{"formula": "cubic Ag7Au", "sg": "Fm-3m", "xc": "r2SCAN", "formation energy relative to the convex hull [meV atom⁻¹]": 1, "atomisation energy per atom [eV atom⁻¹]": 2.97, "density of states at the Fermi level [per eV per atom]": 0.24, "γ_band [mJ/(mol K²)]": 4.64, "D_calc [g/cm^3]": 11.42, "E_form (SOC) [eV atom⁻¹]": -0.031}
{"formula": "tetragonal Ga2VZn", "sg": "I-4m2", "case": "+1.2% uniaxial strain along [001]", "xc": "PBEsol+DMFT", "electronic specific heat coefficient Cel/T [mJ/(mol K²)]": 6.224}
{"formula": "tetragonal Al2CrPt9", "sg": "P4/mmm", "xc": "r2SCAN", "formation energy relative to the convex hull [meV atom⁻¹]": 17, "atomisation energy per atom [eV atom⁻¹]": 5.74, "density of states at the Fermi level [per eV per atom]": 0.93, "γ_band [mJ/(mol K²)]": 26.3, "D_calc [g/cm^3]": 17.46, "E_form (SOC) [eV atom⁻¹]": -0.564}
{"formula": "monoclinic Te4V3", "sg": "C2/m", "xc": "r²SCAN, quasi-harmonic to first order, at constant pressure, with the electrons' part, if any", "r2SCAN isobaric heat capacity at 300 K [J/(mol K)]": 175.0, "observed": "heat capacity 181 J/(mol K) (298.15 K, calorimetry)"}
{"formula": "Ba3Te", "sg": "R-3m", "xc": "r²SCAN+rVV10", "formation energy relative to the convex hull [meV atom⁻¹]": 85, "atomisation energy per atom [eV atom⁻¹]": 3.27, "density of states at the Fermi level [per eV per atom]": 0.89, "γ_band [mJ/(mol K²)]": 8.36, "D_calc [g/cm^3]": 3.84, "E_form (SOC) [eV atom⁻¹]": -0.969}
{"formula": "tetragonal CrPd12Pt3", "sg": "P4/mmm", "xc": "r2SCAN", "formation energy relative to the convex hull [meV atom⁻¹]": 33, "atomisation energy per atom [eV atom⁻¹]": 4.41, "density of states at the Fermi level [per eV per atom]": 1.34, "γ_band [mJ/(mol K²)]": 50.4, "D_calc [g/cm^3]": 13.31, "E_form (SOC) [eV atom⁻¹]": -0.057}
{"formula": "Bi7Sb5", "sg": "Cm", "xc": "r²SCAN+rVV10", "atomisation energy per atom [eV atom⁻¹]": 2.66, "density of states at the Fermi level [per eV per atom]": 0.016, "γ_band [mJ/(mol K²)]": 0.5, "D_calc [g/cm^3]": 8.53, "E_form (SOC) [eV atom⁻¹]": 0.020}
{"formula": "tetragonal Al2Ni5Pt", "sg": "I4/mmm", "xc": "PBEsol+DMFT", "electronic specific heat coefficient Cel/T [mJ/(mol K²)]": 38.328}
{"formula": "tetragonal Ag4MgSn3Sr2", "sg": "P-4m2", "xc": "r2SCAN", "formation energy relative to the convex hull [meV atom⁻¹]": 42, "atomisation energy per atom [eV atom⁻¹]": 3.03, "density of states at the Fermi level [per eV per atom]": 0.44, "γ_band [mJ/(mol K²)]": 10.3, "D_calc [g/cm^3]": 6.52, "E_form (SOC) [eV atom⁻¹]": -0.371}
{"formula": "triclinic Br10CoEr6", "sg": "P-1", "xc": "r²SCAN+rVV10", "phonon contribution to the entropy (T = 50 K) [J/(mol K)]": 131, "phonon contribution to the entropy (T = 100 K) [J/(mol K)]": 323, "phonon contribution to the entropy (T = 200 K) [J/(mol K)]": 580, "phonon contribution to the entropy (T = 298 K) [J/(mol K)]": 741, "phonon contribution to the entropy (T = 600 K) [J/(mol K)]": 1034, "phonon contribution to the entropy (T = 1000 K) [J/(mol K)]": 1250}
{"formula": "monoclinic F2FeO4PSr", "sg": "P2_1/c", "xc": "r²SCAN+U", "constant-volume heat capacity at 50 K [J/(mol K)]": 29.7, "constant-volume heat capacity at 100 K [J/(mol K)]": 74.7, "constant-volume heat capacity at 200 K [J/(mol K)]": 133.2, "constant-volume heat capacity at 298 K [J/(mol K)]": 163.8, "constant-volume heat capacity at 600 K [J/(mol K)]": 201.6, "constant-volume heat capacity at 1000 K [J/(mol K)]": 215.1}
{"formula": "orthorhombic CrGa5Ru6", "sg": "Cmmm", "xc": "r2SCAN", "formation energy relative to the convex hull [meV atom⁻¹]": 0.0, "atomisation energy per atom [eV atom⁻¹]": 4.92, "density of states at the Fermi level [per eV per atom]": 0.76, "γ_band [mJ/(mol K²)]": 21.6, "D_calc [g/cm^3]": 10.35}
{"formula": "orthorhombic Cu5La2Ni5", "sg": "Pmmm", "xc": "r2SCAN", "formation energy relative to the convex hull [meV atom⁻¹]": 0.0, "atomisation energy per atom [eV atom⁻¹]": 4.43, "density of states at the Fermi level [per eV per atom]": 0.38, "γ_band [mJ/(mol K²)]": 10.7, "D_calc [g/cm^3]": 8.46}
{"formula": "phenakite-type BeN4P2", "xc": "r2SCAN", "phonon contribution to the entropy (T = 50 K) [J/(mol K)]": 0.7, "phonon contribution to the entropy (T = 100 K) [J/(mol K)]": 4.9, "phonon contribution to the entropy (T = 200 K) [J/(mol K)]": 26.6, "phonon contribution to the entropy (T = 298 K) [J/(mol K)]": 53.9, "phonon contribution to the entropy (T = 600 K) [J/(mol K)]": 134.4, "phonon contribution to the entropy (T = 1000 K) [J/(mol K)]": 211.4}
{"formula": "rhombohedral BiSSbTe2", "sg": "R3m", "xc": "r²SCAN+rVV10", "phonon contribution to the entropy (T = 50 K) [J/(mol K)]": 44.5, "phonon contribution to the entropy (T = 100 K) [J/(mol K)]": 103.5, "phonon contribution to the entropy (T = 200 K) [J/(mol K)]": 180.5, "phonon contribution to the entropy (T = 298 K) [J/(mol K)]": 228.5, "phonon contribution to the entropy (T = 600 K) [J/(mol K)]": 314.5, "phonon contribution to the entropy (T = 1000 K) [J/(mol K)]": 378.0}
{"formula": "monoclinic Ag2Au2La", "sg": "C2/m", "xc": "r2SCAN", "formation energy relative to the convex hull [meV atom⁻¹]": 76, "atomisation energy per atom [eV atom⁻¹]": 3.76, "density of states at the Fermi level [per eV per atom]": 0.37, "γ_band [mJ/(mol K²)]": 4.40, "D_calc [g/cm^3]": 11.38, "E_form (SOC) [eV atom⁻¹]": -0.455}